DFT results

## hexagonal LiO(10-10) covered by cubic TiN(100)
r2SCAN+rVV10 results
shortest nearest-neighbour distance across the interface: 1.75 Å
interface dipole barrier: 0.197 eV

## Pd2Sn8Sb (P1, #1)
DFT (r2SCAN) results
maximum ρλ over the transport axes: 29.4 ×10⁻¹⁶ Ω m²

## V2MoSe6 (C2/m)
r2SCAN+rVV10 results
minimum vanadium–selenium bond distance d_min: 2.40 Å
minimum molybdenum–selenium bond distance d_min: 2.55 Å

## Ti5TaIr2 (P-4m2, #115), neutral Ir on the Ti site (IrTi) (site 1 of 2), 32-atom cell
hybrid DFT (HSE06) results
density of states within about 0.4 eV of the Fermi energy: 0.746 states/eV per atom

## C14H8S6 (P21/c), at 3 GPa
r2SCAN+D3(BJ) results
lattice constant a: 7.252 Å
length of lattice vector b: 5.710 Å
c: 30.47 Å
density ρ: 1.967 g/cm3
average nearest-neighbor distance: 1.276 Å
distance from carbon to the closest atom in its first coordination shell: 1.073 Å
experiment: C14H8S6 (P21/c): a = 7.829 Å (single crystal, 298.1 K, single-crystal X-ray diffraction, on the paper's own axes)

## PdPtAuB (R3m, #160)
DFT (r2SCAN) results
unscreened intraband plasma energy: 4.76 eV
minimum Drude plasma frequency over polarization directions: 4.07 eV
ħω of the lowest plasmon: 21.21 eV
LSPR quality factor −ε′/ε″ (λ = 633 nm): 0.22
solar energy absorption of an opaque layer: 42 %
fraction of daylight transmitted by a 10-nm-thick film: 27 %

## Pd3Bi (Pmmn, #59)
DFT (r2SCAN) results
shear elastic modulus: 24.5 GPa
modulus of elasticity: 69.4 GPa
Poisson ratio (ν): 0.42
density ρ: 12.7 g/cm3
hydrostatic bulk modulus: 137 GPa
A^U: 1.6

## (11-20)-oriented Sc3AsTe3 surface (P6_3/m, #176), terminated by half a plane of As over Sc
r2SCAN+rVV10 results
mean of the two principal surface stresses (tension positive): 0.7 N/m

## ordered Ta0.75Nb0.25S2 (R-3m, #166)
r2SCAN+D3(BJ) results
frequency of the lowest Γ-point optical mode (negative values denote imaginary frequencies): 87.82 cm-1

## Mg2Sb (P4/nmm, #129)
DFT (r2SCAN) results
DOS at EF with SOC: 0.38 per eV per atom

## CdGaCl4 (P-1, #2)
r2SCAN+rVV10 results
n(Cd 4d) per atom summed over filled states: 10
occupied Cd 4d band center relative to the valence band maximum: -7.44 eV
n(Ga 4s) per atom summed over filled states: 0.9
occupied Ga 4s band center relative to the valence band maximum: -9.27 eV
n(Ga 4p) per atom summed over filled states: 1.5
n(Cl 3p) per atom summed over filled states: 5.4

## Li3Ga(BO3)2 (P-1)
DFT (r2SCAN) results
electron Fröhlich coupling constant: 2.34
electron polaron binding energy: 191 meV
polaron mass for electrons: 1.0 m₀
hole Fröhlich parameter αh: 9.08
average LO phonon energy: 79 meV